DFT results

Within r²SCAN, YO2 [C2/m, no. 12] (remark: without LO-TO splitting) is found to have a highest-frequency Γ mode without LO–TO splitting of 898 cm-1.
Within BSE on r²SCAN, La5O2NS4 [P21/m] (element: S) is found to have a Bethe-Salpeter exciton binding energy E_b of the first S 1s absorption peak of -2.0 eV and a linear dichroism in S K-edge XAS of 0.07 Mb.
Within PBE0, the complex formed by substitutional oxygen on the nitrogen site and substitutional oxygen on the nitrogen site in zinc-blende BN is found to have a (+2/0) level relative to the valence band maximum of 4.39 eV.
Within r²SCAN+rVV10, amorphous Si92H8 (density 2.207 g/cm³) (remark: a learned potential made the glass; this method failed its lab check; its conductivities tend to be low) is found to have a κ_AF at 600 K of 0.772 W m-1 K-1.
ErPt2Si2 [P4/nmm, no. 129] was studied in r²SCAN, where its plasma frequency ω_p equals 5.03 eV, its root-mean-square Fermi velocity equals 6.11 ×10⁵ m/s, its resistivity–mean free path product (ρλ) equals 12.4 ×10⁻¹⁶ Ω m², its smallest principal plasma frequency equals 4.10 eV, its plasma frequency along the direction where it is highest equals 5.43 eV and its product of bulk resistivity and mean free path (ρ_0λ) along the optimal axis equals 10.5 ×10⁻¹⁶ Ω m².
Substitutional vanadium on the tin site in CdI2-type SnSe2 (11.1% V) was studied in HSEsol (remark: doubtful: the moment doesn't fit the electron count, so bands are partly filled on this k-mesh), where its calculated largest energy gap near the Fermi level equals 0.690 eV, its calculated HOMO-LUMO energy gap ΔE_HL equals 0.000 eV, its cell spin magnetic moment equals 1.241 Bohr magnetons and its max. atomic spin moment m_s equals 1.886 Bohr magnetons. In experiments on undoped SnSe2 (1T layered hexagonal (trigonal), P-3m1), the band gap is 1.0 eV (optical absorption).
Within r²SCAN+rVV10+SOC, Al3InS6 [R3, no. 146] is found to have a calculated VBM–CBM gap of 2.59 eV.
Cu2HgSiTe3S [Cm, no. 8] was studied in r²SCAN+rVV10, where its elastic constant C46 equals -1.9 GPa.
Within r²SCAN, Sc6Ni7Zn16 [Fm-3m] is found to have an unscreened Drude plasma frequency ħω_p of 2.86 eV, an energy of the lowest plasmon mode of 13.49 eV, a localized surface plasmon resonance quality factor −ε_1/ε_2 at 633 nm of 0.26, an absorptance averaged over the solar spectrum in the opaque limit of 35 %, a VLT (10 nm film) of 27 % and a mean interband ε″ (800–2500 nm) of 53.
Y2PdZn5 [Cmcm, no. 63] was studied in r²SCAN, where its real part of the relative permittivity at 633 nm equals -15 and its imaginary part of the relative permittivity at 633 nm equals 13.
SrIn3Bi3 [P21/m] was studied in r²SCAN+rVV10, where its ΔH_f equals -0.25 eV per atom.
La2RhPd3Al4 [P-4m2, no. 115] was studied in r²SCAN, where its B_0 equals 105 GPa.
SrMo6Te6 [P-6, no. 174] was studied in r²SCAN+rVV10, where its volume equals 26.2 Å3/atom.
LaNiRhGaP [P4/nmm, no. 129] was studied in r²SCAN, where its plasma frequency ω_p equals 4.49 eV, its root-mean-square Fermi velocity equals 4.11 ×10⁵ m/s, its resistivity–mean free path product (ρλ) equals 10.9 ×10⁻¹⁶ Ω m², its smallest principal plasma frequency equals 3.80 eV, its plasma frequency along the direction where it is highest equals 4.79 eV and its product of bulk resistivity and mean free path (ρ_0λ) along the optimal axis equals 10.1 ×10⁻¹⁶ Ω m².
YBO2Te [Cmc21] was studied in r²SCAN, where its valence-band separation E_v1 − E_v2 equals 0.66 eV.
LiAg3TiSe4 [P-43m, no. 215] was studied in HSE, where its ΔH_f equals -0.75 eV per atom.